Calculated properties

1. BaAgInGe$_2$ (space group I-4m2, #119): r2SCAN states at the Fermi level 0.20 per eV per atom
2. TiGeSb (space group P4/nmm, #129): r2SCAN volume 18.8 Å³/atom [expt.: volume 18.76 Å³/atom (295 K, diffraction)]
3. Sc$_3$HfZn$_2$ (space group P4/mmm, #123): r2SCAN field gradient Vzz (Hf) 3.83 ×10²¹ V/m², field gradient's asymmetry (Hf) 0.00, quadrupole coupling size (Hf) 312 MHz, highest NQR line (Hf) 66.9 MHz, field gradient Vzz (Zn) -0.93 ×10²¹ V/m², field gradient's asymmetry (Zn) 0.00
4. Na$_4$NpO$_5$ (space group I4/m, #87): HSE06 calculated least direct gap 4.18 eV, calculated band gap with spin-orbit coupling 3.73 eV
5. Fe6Ti4O15 (space group P-1): r2SCAN+U volume 10.5 Å³/atom
6. BaTi$_4$O$_9$ (space group Pmmn, #59), native Ba interstitial: r2SCAN with HSE06 band edges (remark: further charges may be stable) emission width at 300 K (hole capture at charge +1) 0.61 eV
7. EuFeOSe (space group Cmc2$_1$, #36): r2SCAN hole mass (along a) 14 m_e
8. CdHfBr6 (space group P-31c): r2SCAN+rVV10 electron density of states mass 3.3 m_e, effective density of conduction states at 300 K 1.5e+20 per cm³, distance to the next conduction band 0.00 eV, hole mass 3.4 m_e, hole density of states mass 11 m_e, effective density of valence states at 300 K 9.5e+20 per cm³
9. Ca4Bi2O (space group I4/mmm): LDA calculated smallest direct gap 1.082 eV
10. Ti$_2$Co$_4$GaGe (space group R-3m, #166): r2SCAN mean Bader basin volume (Ti) 9.1 Å³, mean Bader basin volume (Co) 13.0 Å³, mean Bader basin volume (Ga) 12.9 Å³, mean Bader basin volume (Ge) 14.6 Å³
11. RbPb$_3$Br$_7$ (space group C2/m, #12): r2SCAN+rVV10 volume 33.7 Å³/atom
12. Ga$_4$SnS$_7$ (space group Pc, #7): OFR2 formation energy -0.70 eV/atom
13. paracelsian-type SrGa$_2$Si$_2$O$_8$, evaluated at temperature T = 600 K: r2SCAN lattice thermal conductivity 1.7 W/(m K), isotopically pure lattice thermal conductivity 1.7 W/(m K), lattice thermal conductivity in 100 nm grains 1.4 W/(m K), lattice thermal diffusivity 0.66 mm²/s, isochoric heat capacity 2.63 MJ/(m³ K), heat capacity weighted anharmonic linewidth percent of frequency 3.7
14. Sr$_2$IrCu$_3$Ge$_4$ (space group P-4m2, #115): r2SCAN states at the Fermi level per eV per atom of its element (Sr 4d) 0.39, states at the Fermi level per eV per atom of its element (Ir 5d) 0.76, states at the Fermi level per eV per atom of its element (Cu 3d) 0.13, states at the Fermi level per eV per atom of its element (Ge 4s) 0.056, states at the Fermi level per eV per atom of its element (Ge 4p) 0.41
15. Rb(H$_2$S)(SH) (space group P-1, #2): r2SCAN+rVV10 field gradient Vzz (Rb) -2.62 ×10²¹ V/m², field gradient's asymmetry (Rb) 0.16, quadrupole coupling size (Rb) 8.45 MHz, highest NQR line (Rb) 4.24 MHz
16. SrAg$_2$SiS$_3$Se (space group P1, #1): TASK hole mass (harmonic mean over directions) 0.424 m_e